DFT results

Within r²SCAN+rVV10, Fr2KGdAt6 (Fm-3m, no. 225) is found to have a sizes of spin moments (with spin-orbit coupling, Gd) of 6.99 μB and a net spin moment (with spin-orbit coupling) of 6.99 μB per formula unit.
Ra2LaRuO6 (Fm-3m, no. 225) was studied in DFT-PBEsol (remark: not the ground state; without LO-TO splitting), where its highest zone-center phonon frequency equals 734 cm-1.
Within r²SCAN with spin–orbit coupling, conduction-band electrons in SiAs4Se8 (F-43m, no. 216) (remark: The undoped crystal's own electrons and holes change the coefficient by 10 μV/K or more up to 10¹⁹ per cm³ at 900 K, and the second set's often at heavier doping and lower temperature too. Those values hang on the gap, and on giving electrons and holes the same relaxation time. r2SCAN usually makes a gap too narrow. HSE06 gives these bands a gap of 0.98 eV) is found to have a Seebeck coefficient at 300 K (doping 1e+18 per cm³) of -422 μV/K, a Seebeck coefficient at 300 K (doping 1e+19 per cm³) of -230 μV/K, a Seebeck coefficient at 300 K (doping 1e+20 per cm³) of -80 μV/K and a Seebeck coefficient at 300 K (doping 1e+21 per cm³) of -20 μV/K.
Zn on As's site in SrZn2As2 (P-3m1) was studied in r²SCAN with HSE06 band edges, where its zero phonon line (hole capture at charge -1) equals 0.60 eV, its relaxation energy (hole capture at charge -1) equals 0.26 eV, its mean phonon energy (hole capture at charge -1) equals 16 meV, its lower bound on the Huang Rhys factor (hole capture at charge -1) equals 15.7, its classical barrier to nonradiative capture (hole capture at charge -1) equals 0.11 eV and its emission peak if radiative (hole capture at charge -1) equals 0.34 eV.
alpha-MnF4 was studied in r²SCAN+U, where its largest spin moment within a sphere equals 2.36 μB and its best other order less best altermagnet equals -2.5 meV per magnetic atom.
Within r²SCAN+U, Tm4FeVO10 (P1, no. 1) is found to have a density of 8.11 g/cm³ and an energy above competing phases of 60 meV/atom.
Within DFT-r2SCAN, Ti4Mo3Rh (Pmmm, no. 47) is found to have a field gradient Vzz (Rh) of 7.01 ×10²¹ V/m² and a field gradient's asymmetry (Rh) of 0.49.
Within r²SCAN and r²SCAN+rVV10, CaMgP2Se6 (R3, no. 146) is found to have a largest Pockels coefficient of 1.64 pm/V, a largest n3r of 25.9 pm/V and a largest n3r over the permittivity along the field of 2.71 pm/V.
Within HSE06 with spin–orbit coupling, holes in SrCaMgAs2 (Cmc21) is found to have a Seebeck coefficient at 600 K (doping 1e+18 per cm³) of 501 μV/K, a Seebeck coefficient at 600 K (doping 1e+19 per cm³) of 307 μV/K, a Seebeck coefficient at 600 K (doping 1e+20 per cm³) of 141 μV/K and a Seebeck coefficient at 600 K (doping 1e+21 per cm³) of 60 μV/K.
a monoclinic BiVO4(010)/rhombohedral Bi2GeTe4(0001) junction was studied in r²SCAN+rVV10 with HSE06 band edges, where its valence offset (film less substrate) equals -2.45 eV and its conduction offset (film less substrate) equals 0.347 eV.
Within r²SCAN+U, K2CuFeCl6 (Fm-3m, no. 225) is found to have a mean spins with what they induce (Fe) of 5 μB.
Within r²SCAN+rVV10, Amm2 BaTiO3(100) on C2/m As2Te3(100) is found to have a work of separation of 0.308 J/m², a shortest distance across of 2.86 Å and an interface dipole of 0.500 eV.
MnCo2Sn (P4/mmm) was studied in BLYP (remark: doubtful: it includes the strain energy of another functional's geometry), where its formation energy equals 0.22 eV/atom. Measurements on MnCo2Sn (Fm-3m) find a formation enthalpy of -62.5 kJ/mol (at 298 K, by direct synthesis calorimetry).
Within r²SCAN+rVV10 with HSE06 band edges, Ir(001) in contact with ZrO2-ended cubic perovskite-structured BaZrO3(001) is found to have an electron barrier of 2.22 eV.
Si2Te (Pmmn, no. 59) was studied in vdW-DF-cx, where its formation energy equals 0.09 eV/atom.
Ti2V2C3N (R-3m, no. 166) was studied in DFT-PBEsol, where its bulk modulus equals 306 GPa.